DFT results

CaLaBi in I4/mmm, #139 by r²SCAN+rVV10 -> calculated E_gap 0.00 eV
LaMg2NiIn2 in Cmcm, #63 by r2SCAN -> crystal density 5.73 g/cm^3, cohesive energy 3.18 eV atom⁻¹, D(E_F) 0.424 per eV per atom
RbNbB2O6 in Pmn21, #31 by r2SCAN -> crystal density 3.49 g/cm^3, signed distance to the hull of all other phases (positive above) -9 meV per atom, cohesive energy 6.36 eV atom⁻¹
YGaN2 in P-4m2, -0.75% biaxial strain in the (110) plane by PBEsol on HSE06 bands + SOC (remark: doubtful) -> isotropically averaged electron mobility μ_e at 300 K 500.1 cm²/(V s), average in-plane electron mobility at 300 K (strain plane) 504.8 cm²/(V s), 300 K electron mobility, perpendicular to the plane of strain 490.6 cm²/(V s)
In5AlN6 in Pmm2, #25 by MACE-MPA-0 (machine-learned potential) (remark: without LO-TO splitting) -> highest optical phonon frequency at Γ 650 cm⁻¹
Li2WO4 in Cmcm, #63 by PBE -> atomic volume 12.4 Å^3/atom; vs experiment: Li2WO4 (C2/c): volume = 10.36 Å³/atom (diffraction)
WSe2 doped to 10^20.7 cm⁻³ with niobium and grown at 1100 °C in 10^−2.5 bar of hydrogen with the anion chemical potential a fraction 0.7 of the way from the anion-poor to the anion-rich limit by r²SCAN -> base-10 logarithm of the hole concentration per cm³ 20.70, compensating charge density (log10 of the value in cm⁻³) 15.24, supersaturation (μ − μ_sat) -0.265 eV
Re2RuB in C2/m, #12 by r2SCAN -> ΔE_f -0.21 eV atom⁻¹
Fe7RhN in P4/mmm, #123 by r2SCAN -> crystal density 8.01 g/cm^3, signed distance to the hull of all other phases (positive above) 42 meV per atom, cohesive energy 4.84 eV atom⁻¹, D(E_F) 0.39 per eV per atom
NiTiWO6 in P312, #149 by r²SCAN+U -> maximum on-site magnetic moment 1.74 μB, saturation magnetization 0.00 T, magnetic energy difference ΔE = E_other − E_FM (lowest-energy other order) -4 meV per magnetic atom
LiOsIF5 in P4/n, #85 by r2SCAN -> ΔE_f -2.01 eV atom⁻¹
CdI2-type GeI2 in P-3m1 by vdW-DF-cx -> ΔE_f -0.34 eV atom⁻¹; vs experiment: formation enthalpy = -0.318 eV/atom (298 K)
Ca2LaN2 in P-3m1, #164 by r2SCAN -> net magnetic moment μ 0.00 μB/atom
Ac2TeI4 in C2/m, #12 by r2SCAN -> ΔE_f -1.84 eV atom⁻¹
KAgY2S4 in R-3m, #166 by r2SCAN -> ΔE_f -1.86 eV atom⁻¹
hexagonal MoP by r2SCAN -> electrical resistivity at 300 K 11.1 μΩ·cm
vacancy-ordered double perovskite Cs2TeCl6 by PBE -> crystal density 3.15 g/cm^3, signed distance to the hull of all other phases (positive above) -107 meV per atom, cohesive energy 2.75 eV atom⁻¹; vs experiment: density = 3.51 g/cm³ (cubic)
Ru2Br5Cl13 in P1, #1 by r²SCAN+rVV10 -> ΔE_f -0.43 eV atom⁻¹
Ra2TiO4 in I4/mmm, #139 by a calculation of effective masses (r²SCAN on HSE06's structure, without spin-orbit coupling) (remark: or more) -> electron effective mass in the heaviest direction 50 m₀
ScGeBiTe4 in R3m by r²SCAN+rVV10 -> calculated E_gap 0.89 eV
Sr2MnReO6 in P21/c by r2SCAN -> maximum on-site magnetic moment 4.01 μB, saturation magnetization 0.37 T, magnitude of the spin polarization at the Fermi level 72 %, magnetic energy difference ΔE = E_other − E_FM (lowest-energy other order) 15 meV per magnetic atom; vs experiment: saturation moment per atom = 0.28 μB (double perovskite, 4.2 K, at 5 T)
rock-salt CsCl in Fm-3m, #225 by LDA -> compression modulus 20 GPa; vs experiment: CsCl (Pm-3m): bulk modulus = 17.4 GPa (shock wave)
filled skutterudite EuRu4Sb12 by PBE+U -> largest on-site spin moment 6.740 μB
Li2LaPd2As2 in R-3m by r2SCAN -> crystal density 6.74 g/cm^3, signed distance to the hull of all other phases (positive above) -23 meV per atom, cohesive energy 4.02 eV atom⁻¹, D(E_F) 0.21 per eV per atom
Os6Be4Si5 in Fmmm by r2SCAN -> crystal density 12.41 g/cm^3, cohesive energy 6.22 eV atom⁻¹, D(E_F) 0.237 per eV per atom
MgB2O4 in I-4, #82 by r2SCAN -> crystal density 3.16 g/cm^3, cohesive energy 6.35 eV atom⁻¹
AlB2-type TaB2 in P6/mmm, -2% biaxial strain in the (11-20) plane by PET-MAD-S 1.6 (machine-learned potential) -> lowest q = 0 optical phonon frequency ν_opt (minus sign if imaginary) 418.0 cm⁻¹
ZrWAl6 in P4/mmm by PBEsol -> lowest q = 0 optical phonon frequency ν_opt (minus sign if imaginary) 121.1 cm⁻¹, phonon resistivity ρ_ph perpendicular to c at T = 300 K 44.07 μΩ·cm, phonon-limited electrical resistivity ρ_c at 300 K 92.49 μΩ·cm, total EPC strength λ 0.538, electronic mean free path ℓ at 300 K 6.643 nm
pyrite-type ZnSe2 by r²SCAN, with polar phonons by Feynman's polaron -> electron large-polaron effective mass 0.506 m₀, effective mass of the large hole polaron 0.533 m₀
MnSiN2 in P-4m2, #115 by r²SCAN+rVV10 -> maximum on-site magnetic moment 3.57 μB, saturation magnetization 0.00 T, magnetic energy difference ΔE = E_other − E_FM (lowest-energy other order) -610 meV per magnetic atom
Cu3In2GaO6 in C2/m by PBEsol -> atomic volume 12.7 Å^3/atom
Li2NiMnO4 in P2, #3 by r²SCAN+U -> ΔE_f -1.92 eV atom⁻¹